First-principles data

Crystal  Symmetry  Case  Method  Remark  Result  measured
Ag1 F6 Os1  R-3  -  r²SCAN shifted to the HSE06 gap  -  refractive index at 589 nm (across c) 1.81; refractive index at 589 nm (along c) 1.88  -
Pd2 Sn2 Y1  P4/nmm  -  r²SCAN  -  elastic constant (C11) 126 GPa; elastic constant (C12) 79.8 GPa; elastic constant (C13) 98.5 GPa; elastic constant (C33) 144 GPa; elastic constant (C44) 18.8 GPa; elastic constant (C66) 27.8 GPa  -
Cs2 Se2 Te1 Tl2  C2/m  -  r²SCAN+rVV10 shifted to the HSE06 gap  -  computed onset above band gap 0.48 eV; onset of direct absorption at 10 per μm 1.28 eV; efficiency of an ideal solar cell 0.5 μm thick by direct absorption 16.3 %  -
Na3Ni2FeO6  C2/m  -  r²SCAN+U  -  mean spins with what they induce (Ni) 1 μB; mean spins with what they induce (Fe) 5 μB  -
Cd1 Mg2 S3 Se1 Zn1  Pm  -  r²SCAN  -  hole mass (harmonic mean over directions) 0.538 m_e; highest zone-centre vibration of the computed cell 361.9 cm⁻¹; energy of mixing from Mg2CdZnSe4 and Mg2CdZnS4 in the Amm2 structure 7.176 meV/atom  -
Ge4 Hf3 Ta4 Ti1  I4mm  -  GGA-PBEsol  -  bulk modulus 169 GPa  -
Cs2 In1 P2 Rb1  Ibam  vacant Cs site, in the growth regime where the defect forms most readily  r²SCAN+rVV10 with HSE06 band edges  further charges may be stable  formation energy with Fermi level at valence band top (charge 0) 1.50 eV; formation energy with Fermi level at valence band top (charge -1) 1.85 eV  -
Mg4 N5 Pu1  I4/m  -  r²SCAN  -  magnetic moment 0.0 μB per atom  -
Se6 U1 W2  Cm  -  HSE06+D3  -  computed least direct gap 0.48 eV; density 9.48 g/cm³; energy above competing phases 310 meV/atom  -
Sr4AlSb4  P42/nmc  -  r²SCAN+rVV10  -  reflectance (450 nm) 33 %; reflectance (550 nm) 29 %; reflectance (633 nm) 28 %; reflectance (650 nm) 27 %  -
Al5 Nb1 Ni1 Ru5  I-4m2  neutral vacant Al site (site 3 of 3), 24-atom supercell  r²SCAN+rVV10  -  density of states within about 0.4 eV of the Fermi level 0.581 states/eV per atom  -
In3 N1 P2  C222  -  GGA-PBEsol  -  lowest optical phonon at the zone centre (negative if imaginary) 60.72 cm⁻¹  -
Mg2CuAs2O8  P-1  -  AM05  doubtful: it includes the strain energy of another functional's geometry  formation energy -1.5 eV per atom  -
Sn4Sb2AsSe  Fmm2  -  r²SCAN+rVV10  -  mean Bader charge (Sn) 0.58 e; mean Bader charge (Sb) -0.34 e; mean Bader charge (As) -0.79 e; mean Bader charge (Se) -0.87 e  -
FeSnIrO6  P-31c  -  r²SCAN+U  -  sizes of spin moments (with spin-orbit coupling, Fe) 4.03 μB; sizes of spin moments (with spin-orbit coupling, Ir) 0.62 μB; net spin moment (with spin-orbit coupling) 3.27 μB per formula unit  -
Cs1 F6 Na1 Ti1  Pbcm  -  r²SCAN  -  electrons per atom (filled shells, Cs 5p) 6.0; band centre from the valence band top (filled shells, Cs 5p) -4.03 eV; electrons per atom (filled shells, Ti 3d) 1.7; band centre from the valence band top (filled shells, Ti 3d) -2.44 eV; electrons per atom (filled shells, F 2p) 5.6; band centre from the valence band top (filled shells, F 2p) -1.28 eV  -
scandium oxide bromide  C2/m  -  r²SCAN+D3(BJ)  -  volume 20 Å³ per atom  ScOBr (Pmmn): volume = 20.36 Å³/atom (293 K, diffraction)
Au3 In8 Sr3  C2/m  -  r²SCAN  -  states at Fermi level with spin-orbit coupling 0.33 per eV per atom  -
Fe1 O12 P3 V2  P-1  -  r²SCAN+U  -  bulk over shear modulus 2.82; longitudinal sound speed 7.95 km/s; transverse sound speed 3.90 km/s; mean sound speed 4.38 km/s; Debye temperature 569 K; minimum lattice thermal conductivity 1.7 W/(m K)  -
Ba1 Mn2 O14 Si4 Sr2  C2  -  r²SCAN+U  -  isochoric specific heat at 298 K 0.524 J/(g K)  -
F1 Na5 Nd4 O16 Si4  I-4  -  r²SCAN  signs depend on the cell's orientation  ions' part of the Pockels coefficient (r63) 0.34 pm/V; ions' part of the Pockels coefficient (r41) 0.20 pm/V; ions' part of the Pockels coefficient (r13) -0.03 pm/V; ions' part of the Pockels coefficient (r51) -0.06 pm/V  -
Th2Cd3Pb3  Pmmm  -  r²SCAN  -  mean Bader basin volume (Th) 25.8 Å³; mean Bader basin volume (Cd) 25.0 Å³; mean Bader basin volume (Pb) 30.3 Å³  -
Co1 Pt1 Sc2  Fm-3m  -  r²SCAN+SOC  -  spin magnetisation 0.18 T  -
In2 Mg8 Pt1  Immm  -  r²SCAN  -  plasma frequency 5.20 eV; rms Fermi velocity 8.28 ×10⁵ m/s; resistivity times mean free path 16.2 ×10⁻¹⁶ Ω m²; lowest plasma frequency 4.92 eV; highest plasma frequency 5.40 eV; resistivity times mean free path along best axis 15.5 ×10⁻¹⁶ Ω m²  -